First-principles data

Calculations on LaB2O4Cl (space group P-1) with r2SCAN yield a S_vib(50 K) of 12.0 J/(mol K), a S_vib(100 K) of 42.4 J/(mol K), a S_vib(200 K) of 100.8 J/(mol K), a S_vib(298 K) of 147.2 J/(mol K), a S_vib(600 K) of 251.2 J/(mol K) and a S_vib(1000 K) of 341.6 J/(mol K).
With r2SCAN+rVV10, we obtain for a-Ag15Si21Te56Se8 (at.%) (remark: a learned potential made the glass) a phonon entropy at 300 K of 5.29 k_B per atom and a zero-point energy per atom of 25.9 meV/atom.
With r2SCAN, we obtain for BaLaPt8B2 (space group P6/mmm) an energy above the convex hull of 33 meV/atom, a crystal binding energy relative to isolated atoms of 6.07 eV/atom, a density of states at the Fermi level of 0.24 per eV per atom, a γ_bare of 6.8 mJ/(mol K²), a calculated density of 15.13 g/cm3 and an E_form (SOC) of -0.716 eV/atom.
With r2SCAN, we obtain for TaRuSi (space group Pnma) an energy above the convex hull of 0.0 meV/atom, a crystal binding energy relative to isolated atoms of 7.02 eV/atom, a density of states at the Fermi level of 0.63 per eV per atom, a γ_bare of 4.47 mJ/(mol K²), a calculated density of 11.76 g/cm3 and an E_form (SOC) of -0.711 eV/atom. As measured, TaRuSi (Ima2) has a Sommerfeld coefficient of 7.86 mJ/(mol K²) (at low temperatures, from the heat capacity, on a polycrystal).
With PBEsol+DMFT, we obtain for Fe2AlB2 (space group Cmmm) an electronic specific heat coefficient Cel/T of 26.935 mJ/(mol K²).
Calculations on V3Co3Ga2 (space group Pn-3m) with PBEsol+DMFT at 600 K with a fixed double counting yield a share of the density of states projected onto magnetic ions at the poorer gap edge in dynamical mean-field theory (0 if there is no gap or a wide band sets it) of 0.00 % and an electronic heat capacity coefficient by DMFT of 46.88 mJ/(mol K²).
Calculations on Mg2Ag7InSb2 (space group Cmmm) with r2SCAN yield an energy above the convex hull of 101 meV/atom, a crystal binding energy relative to isolated atoms of 2.66 eV/atom, a density of states at the Fermi level of 0.20 per eV per atom, a γ_bare of 5.6 mJ/(mol K²), a calculated density of 8.07 g/cm3 and an E_form (SOC) of -0.077 eV/atom.
With r2SCAN+U, we obtain for Mn2HfTaO8 (space group Cmmm) an energy above the convex hull of 71 meV/atom, a density of states at the Fermi level of 0.15 per eV per atom, a γ_bare of 4.2 mJ/(mol K²), a calculated density of 7.49 g/cm3 and an E_form (SOC) of -2.719 eV/atom.
Calculations on PdIrTeO6 (space group P-31c) with r2SCAN yield an energy above the convex hull of 86 meV/atom, a crystal binding energy relative to isolated atoms of 4.17 eV/atom, a density of states at the Fermi level of 0.34 per eV per atom, a γ_bare of 7.11 mJ/(mol K²), a calculated density of 8.21 g/cm3 and an E_form (SOC) of -0.782 eV/atom.
With PBEsol+DMFT, we obtain for Zr2TiAl3 (space group P6_3/mmc) an electronic specific heat coefficient Cel/T of 18.894 mJ/(mol K²).
With r2SCAN+rVV10, we obtain for Tl6PaCl12 (space group R-3) an energy above the convex hull of 89 meV/atom, a crystal binding energy relative to isolated atoms of 3.35 eV/atom, a density of states at the Fermi level of 0.58 per eV per atom, a γ_bare of 26.0 mJ/(mol K²), a calculated density of 5.10 g/cm3 and an E_form (SOC) of -1.372 eV/atom.
Calculations on Rh2PdSn (space group I4/mmm) with r2SCAN yield an energy above the convex hull of 68 meV/atom, a crystal binding energy relative to isolated atoms of 4.85 eV/atom, a density of states at the Fermi level of 1.19 per eV per atom, a γ_bare of 11.16 mJ/(mol K²), a calculated density of 11.6 g/cm3 and an E_form (SOC) of -0.288 eV/atom.